Compound	Space group	Case	Functional	Calculated energy band gap [eV]	experiment
UCe$_2$Li$_3$S$_6$	C2/m, #12	-	HSE06	0.96	-
Cu$_2$PtMg	I$\bar{4}$m2, #119	-	r2SCAN	0.00	-
AuCs$_3$Br$_2$	I4/mmm, #139	-	DSH	4.52	-
CoS$_2$	C2/m, #12	-	HSE06	0.00	CoS2 (Pa-3): band gap 0 eV (a metal, no gap)
TaY$_2$As$_3$O	Immm, #71	-	PBEsol	0.00	-
GaZn$_2$Ba$_8$	C2/m, #12	-	r2SCAN	0.00	-
ZnTe	P6422	(11-20) surface, 5.0 Å film	HISS	2.10	bulk ZnTe (phase not stated): band gap 2.26 eV (300 K, direct; zincblende and wurtzite not distinguished)
IrRbIO$_6$	P312, #149	-	HSE06	1.66	-